Calculated properties

| compound | symmetry | system | method | remark | cell volume per atom [A^3/atom] | observed |
|---|---|---|---|---|---|---|
| spinel FeCr2S4 | Fd-3m | - | PBE+D3 | D3 may have made this false | 17.3 | volume = 17.83 Å³/atom (diffraction) |
| CaAgP | F-43m, cubic | - | vdW-DF-cx | - | 21.4 | CaAgP (P-62m): volume = 19.93 Å³/atom (diffraction) |
| chalcopyrite ZnSnAs2 | I-42d, tetragonal | uniaxially strained by -2.4% along [001] | vdW-DF2 | - | 28.6 | unstrained ZnSnAs2 (I-42d): volume = 25.04 Å³/atom (diffraction) |
| BaMg(SeO4)2 | R-3 | - | DFT-r2SCAN | - | 13.8 | - |
| MnCr2Se2S2 | F-43m, cubic | - | DFT-r2SCAN | - | 20.0 | - |
| Cu2TeS3 | P-1 | no spin | r2SCAN+rVV10 | - | 20.4 | - |
| Cu8Zn2Al | C2/m, monoclinic | - | DFT-r2SCAN | - | 12.0 | - |
| LaPo | Fm-3m, cubic | - | DFT-PBEsol | - | 35.0 | - |
| HfPd3Zn2 | P-3m1, trigonal | - | DFT-r2SCAN | - | 15.4 | - |
| Y2S2Te | I4/mmm, tetragonal | - | DFT-PBEsol | - | 26.0 | - |
| MgPd4Ag4 | I4/mmm, tetragonal | - | DFT-r2SCAN | - | 16.0 | - |
| MgBeS2 | P3m1, trigonal | - | r2SCANh | - | 16.8 | - |
| C6H22CuN4O8 | P-1, triclinic | - | r2SCAN+rVV10 | - | 7.5 | volume = 7.93 Å³/atom (180 K, diffraction) |
| CoNiSi2 | Pmc2_1, orthorhombic | - | DFT-r2SCAN | - | 11.7 | - |
| CH3F2NOS | P-1 | +2% biaxial strain in the (100) plane | HSE06+D3 | - | 11.7 | - |
| ZrTi3N2 | Imma | at 8 GPa | DFT-HSE06 | - | 12.6 | - |
| SnB2TiO6 | R-3, rhombohedral | biaxial ε∥ = -1.6%, (11-20) plane | r2SCAN+rVV10 | - | 10.8 | - |
| Pb6STe5 | C2/m, monoclinic | biaxial ε∥ = +1%, (010) plane | DFT-PBEsol | - | 32.2 | - |
| Ti3Co2Cu | P4/mmm, tetragonal | biaxial ε∥ = +1.5%, (001) plane | EAM (force field) | - | 14.4 | - |
| Pt2NiIrAl6 | P3m1, trigonal | - | MACE-MPA-0 (machine-learned potential) | - | 15.7 | - |
| MgCrRh2 | P4/mmm, tetragonal | - | DFT-r2SCAN | - | 14.2 | - |
| beta-W | - | biaxial ε∥ = -0.75%, (001) plane | DFT-HSE06 | - | 15.9 | unstrained W (Pm-3n): volume = 16.42 Å³/atom (diffraction) |
| VHf2NbO8 | Cmm2 | - | PET-OMat-S (machine-learned potential) | - | 12.2 | - |
| Ba2InBiSb | P21/m | - | r2SCAN+rVV10 | - | 39.2 | - |